DFT results

1. orthorhombic TlTaS$_3$ (Pnma, orthorhombic): r²SCAN+rVV10, averaged at 300 K avg. m$_h$* 1.13 m_0
2. tetragonal BaY$_2$Si$_3$O$_{10}$ (P4/mmm, tetragonal): r2SCAN cell volume per atom 11 Å³ per atom; vs experiment: BaY2Si3O10 (P21/m): volume 13.51 Å³/atom (293 K, diffraction)
3. ZnBe2I4Br2 (P-4n2): r²SCAN+rVV10 m$_e$* 0.45 m_0
4. Mg2SiGeO6 (R3): BLYP+D3(BJ) directionally averaged hole effective mass (harmonic mean) 2.241 m_0
5. orthorhombic Sn$_2$Si$_5$Ge$_7$ (Imm2, orthorhombic), neutral Sn vacancy, 28-atom supercell: PBEsol calculated HOMO-LUMO gap 0.000 eV
6. trigonal LiPdCrF$_6$ (P-31c, trigonal): r²SCAN+U magnetization M 0.1 Bohr magnetons per atom
7. δ-titanium mononitride, +2% uniaxial deformation along [111], cell otherwise fixed: GFN1-xTB (tight binding) total energy per atom referenced to zero strain 4.792 meV per atom, uniaxial stress (tension positive) 7.042 GPa
8. rhombohedral RbAuC$_4$ (R-3m, rhombohedral): r²SCAN+rVV10 cell volume per atom 18 Å³ per atom
9. trigonal InSnSbO$_6$ (P312, trigonal): HSE06 formation enthalpy -1.5 eV per atom
10. monoclinic GaAl$_2$PSb$_2$ (Cm, monoclinic): PBEsol calculated smallest direct gap 0.827 eV
11. orthorhombic calcium zirconium oxide (Pnma, orthorhombic): r2SCAN electron density-of-states effective mass 0.95 m_0, minimum directional electron effective mass 0.82 m_0, heaviest principal electron mass 1.27 m_0, energy of the next band above the CBM at the same k-point, relative to the CBM 0.15 eV, DOS effective mass m$_d$* for holes 3.94 m_0, m$_h$* along the lightest direction 1.37 m_0
12. SiO2: α-quartz with 1 N and 1 O added, structure d92c02: r2SCAN energy relative to the starting structure -4.55 eV